double perovskite Sr<sub>2</sub>InTaO<sub>6</sub>; DFT-r2SCAN; volume per atom: 13 A^3/atom; vs measured: volume 13.35 Å³/atom (diffraction)
Pb3ZnS3Te (space group Pm); DFT (LDA); m<sub>e</sub>*: 0.58 m₀
skutterudite cobalt triarsenide, on the r2SCAN structure; PBE0; calculated E<sub>g</sub>: 1.2 eV; vs measured: band gap 0.18 eV (polycrystal, approximate, thermal activation, hot-pressed, Hall coefficient vs temperature)
strontium zinc oxysulfide (SrZnOS) (space group #61); r²SCAN shifted to the HSE06 gap; static refractive index n(0): 2.03; high-frequency dielectric constant: 4.13; refractive index n (λ = 589 nm): 2.10; long-wavelength Δn: 0.124; double refraction for 589 nm light: 0.146; Abbe's number: 22